Calculations on ScZrAl2 (space group Pmma) with r²SCAN yield an energy above the ground-state hull of 36 meV atom⁻¹, an E_coh per atom of 4.70 eV per atom, a density of states at the Fermi energy of 0.60 per eV per atom, a bare Sommerfeld coefficient of 5.68 mJ/(mol K²) and a density ρ of 4.08 g/cc.
With r²SCAN, we obtain for NaCaIrH6 (space group F-43m) a S_vib at 50 K of 10.8 J/(mol K), a S_vib at 100 K of 37.8 J/(mol K), a S_vib at 200 K of 84.6 J/(mol K), a S_vib at 298 K of 123.3 J/(mol K), a S_vib at 600 K of 216.9 J/(mol K) and a S_vib at 1000 K of 306.9 J/(mol K).
Calculations on Y6Zn5Ge (space group Cmmm) with r²SCAN yield an energy above the ground-state hull of 45 meV atom⁻¹, an E_coh per atom of 3.47 eV per atom, a density of states at the Fermi energy of 0.80 per eV per atom, a bare Sommerfeld coefficient of 22.7 mJ/(mol K²) and a density ρ of 5.73 g/cc.
With PBEsol+DMFT, we obtain for rhombohedral SnInNi₃S₂ (space group #166) a γel of 7.385 mJ/(mol K²).
With r2SCAN+rVV10, we obtain for Mn2VSe6 (space group C2/m) a S_vib at 50 K of 33.3 J/(mol K), a S_vib at 100 K of 106.2 J/(mol K), a S_vib at 200 K of 227.7 J/(mol K), a S_vib at 298 K of 310.5 J/(mol K), a S_vib at 600 K of 462.6 J/(mol K) and a S_vib at 1000 K of 576.0 J/(mol K).
With r²SCAN, we obtain for monoclinic Ir₄Ni₃V₂ (space group #12) an energy above the ground-state hull of 66 meV atom⁻¹, an E_coh per atom of 6.08 eV per atom, a density of states at the Fermi energy of 0.93 per eV per atom, a bare Sommerfeld coefficient of 19.62 mJ/(mol K²), a density ρ of 15.15 g/cc and a ΔEf with SOC of -0.334 eV per atom.
Calculations on monoclinic BiYS₃ (space group #11) with r2SCAN+rVV10 yield a S_vib at 50 K of 22.5 J/(mol K), a S_vib at 100 K of 60.0 J/(mol K), a S_vib at 200 K of 124.5 J/(mol K), a S_vib at 298 K of 169.5 J/(mol K), a S_vib at 600 K of 253.5 J/(mol K) and a S_vib at 1000 K of 316.5 J/(mol K).
Calculations on hexagonal Pb₃Sc₅ (space group #193) with r²SCAN yield an energy above the ground-state hull of 0.0 meV atom⁻¹, an E_coh per atom of 4.17 eV per atom, a density of states at the Fermi energy of 0.57 per eV per atom, a bare Sommerfeld coefficient of 10.64 mJ/(mol K²), a density ρ of 7.24 g/cc and a ΔEf with SOC of -0.613 eV per atom. Measurements on it find a formation enthalpy of -490 kJ/mol (by direct synthesis calorimetry).
Calculations on perovskite samarium manganite (SmMnO3) with r2SCAN+U yield a S_vib at 50 K of 6.0 J/(mol K), a S_vib at 100 K of 23.5 J/(mol K), a S_vib at 200 K of 64.5 J/(mol K), a S_vib at 298 K of 100.5 J/(mol K), a S_vib at 600 K of 177.0 J/(mol K) and a S_vib at 1000 K of 238.5 J/(mol K).
Calculations on a (110)-oriented surface of cubic RuTaLiSi (space group #216) (6.4-Å-thick slab) with PBEsol+DMFT yield a γel of 6.024 mJ/(mol K²).
Calculations on ZrTi2CuCd2 (space group I4/mmm) with PBEsol+DMFT yield a γel of 27.552 mJ/(mol K²).
With PBEsol+DMFT, we obtain for orthorhombic Ni₂IrLa₂ (space group #71) a γel of 15.135 mJ/(mol K²).
Calculations on ZrTaCo (space group Fddd) with r²SCAN yield an energy above the ground-state hull of 86 meV atom⁻¹, an E_coh per atom of 6.25 eV per atom, a density of states at the Fermi energy of 0.75 per eV per atom, a bare Sommerfeld coefficient of 5.34 mJ/(mol K²), a density ρ of 11.07 g/cc and a ΔEf with SOC of -0.137 eV per atom.
Calculations on Nb5ZnSn3 (space group P63/mcm) with r²SCAN yield an energy above the ground-state hull of 0.0 meV atom⁻¹, an E_coh per atom of 5.03 eV per atom, a density of states at the Fermi energy of 0.63 per eV per atom, a bare Sommerfeld coefficient of 13.32 mJ/(mol K²), a density ρ of 8.83 g/cc and a ΔEf with SOC of -0.212 eV per atom.
With r²SCAN, we obtain for orthorhombic Ga₃Cu₂Ba (space group #63) an energy above the ground-state hull of 0.0 meV atom⁻¹, an E_coh per atom of 3.42 eV per atom, a density of states at the Fermi energy of 0.22 per eV per atom, a bare Sommerfeld coefficient of 3.06 mJ/(mol K²) and a density ρ of 7.03 g/cc.
With r²SCAN, we obtain for orthorhombic Cu₂Ti (space group #63) an energy above the ground-state hull of 0.0 meV atom⁻¹, an E_coh per atom of 4.29 eV per atom, a density of states at the Fermi energy of 0.30 per eV per atom, a bare Sommerfeld coefficient of 2.10 mJ/(mol K²) and a density ρ of 7.39 g/cc.
With r2SCAN, harmonic, at constant volume, we obtain for rhombohedral V₂TiC₂ (space group #166) (element: C) a harmonic vibrational heat capacity at 298 K calculated with r2SCAN of 87.5 J/(mol K).
Calculations on amorphous 66.7SiO₂-20K₂O-8P₂O₅-5.3Na₂O (mol%) with r2SCAN+rVV10 (remark: a learned potential made the glass) yield a phonon entropy Sph (T = 300 K) of 2.30 k_B per atom and a zero-point vibrational energy of 89.1 meV atom⁻¹.
Calculations on orthorhombic CuP (space group #63) with r²SCAN yield an energy above the ground-state hull of 116 meV atom⁻¹, an E_coh per atom of 3.67 eV per atom, a density of states at the Fermi energy of 0.29 per eV per atom, a bare Sommerfeld coefficient of 1.36 mJ/(mol K²) and a density ρ of 5.34 g/cc.
Calculations on Y3CuAl3Sn2 (space group P-62m) with r²SCAN yield an energy above the ground-state hull of 30 meV atom⁻¹, an E_coh per atom of 4.35 eV per atom, a density of states at the Fermi energy of 0.37 per eV per atom, a bare Sommerfeld coefficient of 7.92 mJ/(mol K²), a density ρ of 5.49 g/cc and a ΔEf with SOC of -0.621 eV per atom.
Calculations on hexagonal Cu₄Mg₃Ge₂ (space group #189) with r²SCAN yield an energy above the ground-state hull of 99 meV atom⁻¹, an E_coh per atom of 3.27 eV per atom, a density of states at the Fermi energy of 0.36 per eV per atom, a bare Sommerfeld coefficient of 7.56 mJ/(mol K²) and a density ρ of 5.64 g/cc.
Calculations on amorphous Si86N14 at 2.344 g/cm³ with r2SCAN+rVV10 (remark: a learned potential made the glass) yield a phonon entropy Sph (T = 300 K) of 2.21 k_B per atom and a zero-point vibrational energy of 68.5 meV atom⁻¹.
With r2SCAN+rVV10, we obtain for monoclinic Bi₄Te₅Se (space group #12) an energy above the ground-state hull of 99 meV atom⁻¹, an E_coh per atom of 2.75 eV per atom, a density of states at the Fermi energy of 0.04 per eV per atom, a bare Sommerfeld coefficient of 0.9 mJ/(mol K²), a density ρ of 7.37 g/cc and a ΔEf with SOC of -0.140 eV per atom.
Calculations on Sc2NiIn2Sn4 (space group Cmmm) with r²SCAN yield an energy above the ground-state hull of 12 meV atom⁻¹, an E_coh per atom of 3.77 eV per atom, a density of states at the Fermi energy of 0.44 per eV per atom, a bare Sommerfeld coefficient of 9.27 mJ/(mol K²), a density ρ of 7.10 g/cc and a ΔEf with SOC of -0.378 eV per atom.
Calculations on α-nitrogen (space group #205) with r2SCAN+rVV10 yield a heat capacity at constant volume (50 K) of 1.91 k_B per atom, a heat capacity at constant volume (100 K) of 2.33 k_B per atom, a heat capacity at constant volume (200 K) of 2.45 k_B per atom, a heat capacity at constant volume (298 K) of 2.48 k_B per atom, a heat capacity at constant volume (600 K) of 2.55 k_B per atom and a heat capacity at constant volume (1000 K) of 2.69 k_B per atom.
Calculations on monoclinic Ga₂InAg (space group #11) with r²SCAN yield an energy above the ground-state hull of 106 meV atom⁻¹, an E_coh per atom of 2.66 eV per atom, a density of states at the Fermi energy of 0.35 per eV per atom, a bare Sommerfeld coefficient of 3.28 mJ/(mol K²) and a density ρ of 7.39 g/cc.
With r²SCAN, we obtain for Au6ZnGe2 (space group C2/m) an energy above the ground-state hull of 101 meV atom⁻¹, an E_coh per atom of 3.27 eV per atom, a density of states at the Fermi energy of 0.33 per eV per atom, a bare Sommerfeld coefficient of 7.02 mJ/(mol K²), a density ρ of 14.16 g/cc and a ΔEf with SOC of 0.032 eV per atom.
With PBEsol+DMFT, we obtain for rhombohedral Re₂WV₂ (space group #166) a γel of 6.200 mJ/(mol K²).
Calculations on hexagonal Ga₃Pd₂La (space group #191) with r²SCAN yield an energy above the ground-state hull of 20 meV atom⁻¹, an E_coh per atom of 4.24 eV per atom, a density of states at the Fermi energy of 0.38 per eV per atom, a bare Sommerfeld coefficient of 5.34 mJ/(mol K²) and a density ρ of 8.46 g/cc.
With r2SCAN+rVV10, we obtain for trigonal Pa₂PI₂ (space group #164) an energy above the ground-state hull of 5 meV atom⁻¹, an E_coh per atom of 5.21 eV per atom, a density of states at the Fermi energy of 0.58 per eV per atom, a bare Sommerfeld coefficient of 6.85 mJ/(mol K²) and a density ρ of 8.19 g/cc.
With r²SCAN, we obtain for trigonal SnIn₂Rh₂ (space group #164) an energy above the ground-state hull of 10 meV atom⁻¹, an E_coh per atom of 4.26 eV per atom, a density of states at the Fermi energy of 0.41 per eV per atom, a bare Sommerfeld coefficient of 4.75 mJ/(mol K²), a density ρ of 9.62 g/cc and a ΔEf with SOC of -0.475 eV per atom.
Calculations on monoclinic Ga₂Ag₃Mg₄ (space group #12) with r²SCAN yield an energy above the ground-state hull of 59 meV atom⁻¹, an E_coh per atom of 2.48 eV per atom, a density of states at the Fermi energy of 0.26 per eV per atom, a bare Sommerfeld coefficient of 5.40 mJ/(mol K²) and a density ρ of 5.73 g/cc.